First-principles data

| Crystal | Symmetry | Theory | Result | expt. |
|---|---|---|---|---|
| tin silicide (Sn29Si5) | No. 216 | r2SCAN | calculated direct band gap 0.62 eV | - |
| Sr2CmRuO6 | P21/c | HSE06 | calculated direct band gap 1.63 eV | - |
| silver cadmium gallium fluoride (AgCdGaF6) | No. 163 | r2SCAN | calculated direct band gap 2.11 eV | - |
| CaMnNH | No. 11 | HSE06 | calculated direct band gap 1.78 eV | - |
| thallium molybdenum oxide (Tl2Mo7O22) | No. 15 | HSE06 | calculated direct band gap 3.79 eV; calculated band gap including spin-orbit coupling 3.72 eV; calculated spin-orbit-corrected direct band-gap energy 3.78 eV | - |
| tin niobium oxide (Sn3Nb4O16) | No. 12 | HSE06 | calculated direct band gap 4.64 eV; ρ_calc 5.77 g/cm³; formation energy with respect to competing phases 64 meV per atom | - |
| antifluorite potassium hexachlororhenate | No. 225 | HSE06 | calculated direct band gap 3.01 eV | - |
| silver copper bromide (Ag2CuBr4) | No. 121 | HSE06 | calculated direct band gap 1.49 eV | - |
| yttrium orthoaluminate perovskite | - | HSE06 | calculated direct band gap 7.46 eV; calculated band gap including spin-orbit coupling 7.42 eV; ρ_calc 5.37 g/cm³; formation energy with respect to competing phases 7 meV per atom | density 5.35 g/cm³ (perovskite, from unit-cell volume) |
| Th3P4-type hafnium(IV) nitride | - | GW (G₀W₀@r²SCAN) | calculated direct band gap 1.92 eV; renormalisation factor Z at the valence-band maximum 0.78; renormalisation factor Z at the conduction-band minimum 0.82; calculated band gap including spin-orbit coupling 1.82 eV; calculated spin-orbit-corrected direct band-gap energy 1.82 eV | band gap 1.8 eV (cubic Th3P4 type, nearly direct; spectroscopy combined with theory, soft X-ray spectroscopy), band gap 2.05 eV (soft X-ray absorption and emission spectroscopy) |
| rocksaline MgWN2 | - | HSE06 | calculated direct band gap 2.41 eV | - |
| C15H12F2N4O | No. 2 | HSE06 | calculated direct band gap 3.53 eV; calculated band gap including spin-orbit coupling 3.49 eV | - |
| Cs2Cu(CO3)2 | No. 12 | r2SCAN | calculated direct band gap 1.63 eV | - |
| silver copper scandium oxide (AgCuSc2O4) | No. 187 | r2SCAN | calculated direct band gap 2.53 eV | - |
| Ga2Ge2O7 | No. 14 | r2SCAN | calculated direct band gap 3.36 eV | - |
| C24H31BN9Tl | No. 160 | HSE06 | calculated direct band gap 5.30 eV; calculated band gap including spin-orbit coupling 5.29 eV; calculated spin-orbit-corrected direct band-gap energy 5.29 eV | - |